Hf2TiFe3 [P4/mmm] | r²SCAN | states at Fermi level with spin-orbit coupling 0.31 per eV per atom | cohesive energy with spin-orbit coupling 5.22 eV/atom
CsRb₂ScP₂O₈ [P-3m1, No. 164] | SevenNet-l3i5 (machine-learned potential) | bulk modulus 58 GPa
NbVMn₄ [F-43m, No. 216] | r²SCAN | shear modulus 82 GPa | Young's modulus 192 GPa
CaZn₃Sb₃ [P6₃/m, No. 176] | r²SCAN+rVV10 | permittivity at 633 nm (ε1) 11 | permittivity at 633 nm (ε2) 5.5
FeRh₄Cu [P4/mmm, No. 123] | r²SCAN | resistivity times mean free path along worst axis 10.7 ×10⁻¹⁶ Ω m²
ScMnC₂ [P6₃/mmc, No. 194] | r²SCAN | nearest neighbours (C–C) 1.49 Å | nearest neighbours (Mn–C) 2.06 Å | nearest neighbours (Sc–C) 2.42 Å
orthorhombic tridymite (SiO₂) [C222₁, No. 20], -2% uniaxial strain along [001] | r²SCAN (remark: without LO-TO splitting) | top optical phonon 1264 cm⁻¹ [experiment: unstrained SiO2 (P42/mnm): highest zone-centre phonon = 966.2 cm⁻¹ (Raman)]
R-3 MnTiO3(01-12) on P63mc GaN(11-20) | r²SCAN+rVV10 with HSE06 band edges | valence offset (film less substrate) 0.146 eV | conduction offset (film less substrate) 0.302 eV